Calculated properties

* InTi$_4$N$_3$ (P6$_3$/mmc), neutral In vacancy (V$_{In}$), In-rich: r2SCAN formation energy without structural relaxation 2.22 eV, change in net magnetic moment 0.0 μ_B
* non-crystalline Al$_{0.25}$Hf$_{0.125}$O$_{0.625}$, C interstitial (C$_{i}$): HSE06 (remark: this method missed its lab check; a learned potential made the glass) std. dev. over sites, vertical level vs. VBM, +3 → +4 0.78 eV, std. dev. over sites, vertical level vs. VBM, +3 → +2 0.61 eV, std. dev. over sites, vertical level vs. VBM, +2 → +1 0.17 eV, std. dev. over sites, vertical level vs. VBM, +1 → +2 0.25 eV, std. dev. over sites, vertical level vs. VBM, +1 → 0 0.27 eV, std. dev. over sites, vertical level vs. VBM, 0 → +1 0.26 eV
* Mn$_3$Al$_5$ (Cmmm): r2SCAN C$_{11}$ 187 GPa, C$_{12}$ 60.0 GPa, C$_{13}$ 56.9 GPa, C$_{22}$ 181 GPa, C$_{23}$ 52.8 GPa, C$_{33}$ 184 GPa
* Li2PbSiSe2S2 (C2): HSE06 calculated E$_g$ 2.58 eV
* ordered Zr$_{0.5}$Ti$_{0.5}$GeSb (P4mm): r2SCAN incompressibility 106 GPa
* SrPbBi$_2$ (P4/mmm): r2SCAN calculated E$_g$ 0.00 eV
* SrLaRh2Ga4 (Amm2): r2SCAN ⟨V$_{Bader}$⟩(Sr) 18.5 Å3, ⟨V$_{Bader}$⟩(La) 23.3 Å3, ⟨V$_{Bader}$⟩(Rh) 22.0 Å3, ⟨V$_{Bader}$⟩(Ga) 19.6 Å3
* monoclinic potassium chlorate: PBE0 E$_{form}$ -0.70 eV per atom; vs measured: formation enthalpy = -397.7 kJ/mol (298.15 K, National Bureau of Standards evaluation of thermochemical measurements)
* Nb3SiC (Cmcm): r2SCAN u$_{rms}$(C) along a at 298 K 0.064 Å, rms displacement u$_{rms}$ of C along [010] at T = 298 K 0.063 Å, rms displacement of C along c at 298 K 0.062 Å
* Sr$_2$Bi$_4$Ti$_5$O$_{18}$ (P1): HSE06 calculated lowest direct bandgap 3.94 eV, calculated band gap with SOC 3.56 eV, calculated smallest same-k valence-to-conduction gap with SOC 3.58 eV
* ordered RbBr$_{0.5}$I$_{0.5}$ (R$\bar{3}$m): BEEF-vdW lowest q = 0 optical phonon frequency ν$_{opt}$ (minus sign if imaginary) 54.59 cm^-1
* V$_2$WSe$_4$S$_2$ (P3m1): r2SCAN+rVV10 energy above the convex hull 29 meV/atom, cohesive energy of the solid 4.76 eV per atom, density 6.08 g/cm³, heat of formation with spin-orbit effects included -0.839 eV per atom
* magnesium aluminate spinel, +1.5% uniaxial strain along [111]: r2SCAN-L (remark: doubtful: the k-mesh, or the interpolation on it, may be too coarse) strong-absorption edge at α = 10 × 10⁴ cm⁻¹ 6.258 eV
* Na$_2$AlCrF$_8$ (Cmmm): r2SCAN+U conduction-band effective mass 6.00 m_0
* (001)-oriented Sr$_2$Au$_3$InGe$_4$ surface (P$\bar{4}$m2), terminated by half a layer of Sr over Au and, on the other side, terminated by half a layer of Sr over Ge: r2SCAN average surface energy 1.02 J m-2, tensile surface stress averaged over both faces and all in-plane directions 0.0 N/m
* BaAg$_2$GeTe$_3$S (P1), holes: HSE06 with spin–orbit coupling thermopower at room temperature for a doping level of 1e+18 cm⁻³ 411 uV/K, thermopower at room temperature for a doping level of 1e+19 cm⁻³ 219 uV/K, thermopower at room temperature for a doping level of 1e+20 cm⁻³ 70 uV/K, thermopower at room temperature for a doping level of 1e+21 cm⁻³ 23 uV/K
* (10$\bar{1}$0)-oriented YAgSi surface (P$\bar{6}$2m), terminated by YAgSi over Ag: r2SCAN work function φ 3.42 eV
* L21 Ni$_2$MnSn: rVV10 V/N 14.1 Å3/atom; vs measured: volume = 13.85 Å³/atom (diffraction)
* Rb$_2$TiBr$_5$Cl (I4mm): r2SCAN+rVV10 E$_{form}$ -1.79 eV per atom
* SrAgRhGe$_2$ (I4/mmm), randomly mixed alloy: r2SCAN E$_{form}$ -0.53 eV per atom
* CsHF (C2/m), +1.5% uniaxial strain along [100], other dimensions held: CAM-B3LYP calculated E$_g$ 10.30 eV
* CaCo$_{12}$B$_6$ (R$\bar{3}$m): r2SCAN ⟨q$_{Bader}$⟩(Ca) 1.44 e, ⟨q$_{Bader}$⟩(Co) 0.07 e, ⟨q$_{Bader}$⟩(B) -0.37 e
* ordered Ga$_2$Se$_{1.5}$S$_{0.5}$Te (Cm): PBEsol V/N 27.4 Å3/atom
* Hf$_5$Pd$_9$P$_7$ (Amm2): r2SCAN ⟨V$_{Bader}$⟩(Hf) 12.9 Å3, ⟨V$_{Bader}$⟩(Pd) 16.3 Å3, ⟨V$_{Bader}$⟩(P) 16.5 Å3
* Cr$_2$Co$_3$ (I4/mmm): r2SCAN (remark: doubtful) net magnetization 0.55 μ_B/atom
* ZrSnO4 (P-4m2), 1 + 1 superlattice: HSE06 V/N 11.4 Å3/atom
* LuRhPt (Imma): PBEsol incompressibility 189 GPa
* InPdCu$_2$Sn$_8$ (I4/mmm): r2SCAN lowest q = 0 optical phonon frequency ν$_{opt}$ (minus sign if imaginary) 46.57 cm^-1
* ordered In$_{0.8}$Ga$_{0.2}$As (I$\bar{4}$): MACE-MPA-0 (machine-learned potential) lowest q = 0 optical phonon frequency ν$_{opt}$ (minus sign if imaginary) 61.89 cm^-1
* (221)-oriented Nb$_3$AuZn surface (P2$_1$3): r2SCAN surface energy σ 2.07 J m-2
* CaNi$_2$O$_3$(O$_2$) (Pmmn): r2SCAN+U C$_{11}$ 259 GPa, C$_{12}$ 62.5 GPa, C$_{13}$ 80.8 GPa, C$_{22}$ 178 GPa, C$_{23}$ 42.5 GPa, C$_{33}$ 133 GPa
* Cu$_2$ZnGeTe$_2$S$_2$ (C2): r2SCAN E$_{form}$ -0.36 eV per atom